crystal, symmetry, system, functional, bulk modulus [GPa], experiment
Sc₄Si₂N, I4/mmm, -, r2SCAN, 108, -
Ag₃SnP₇, P2₁/m, -, r2SCAN, 73, -
Ti₈ReFe₇, Pm3̄m, -, r2SCAN, 209, -
Ni2In-type europium dihydride, -, -, r2SCAN, 50, "EuH2 (Pnma): bulk modulus = 39.9 GPa (powder, compression in helium)"
Pt₅AlSb, P4/mmm, -, r2SCAN, 200, -
ScTi₅, P6̄2m, -, PBEsol, 104, -
V₂TaNbC₄, Pmm2, -, MACE-MPA-0 (machine-learned potential), 317, -
Sr₂OsBiO₆, R3̄, at the lattice parameters of Ba₂OsBiO₆, PBEsol, 102, -
CaYSn₆, P4/mmm, -, r2SCAN, 56, -
C₆Al₂Cl₁₀N₂Se₄, P1̄, -, PET-MAD-S 1.6+D3(BJ) (machine-learned potential), 12, -
Ni₃Te₂, P2₁/m, -, r2SCAN+rVV10, 88, -
Fe5Ni6Si, C2/m, -, MACE-MPA-0 (machine-learned potential), 177, -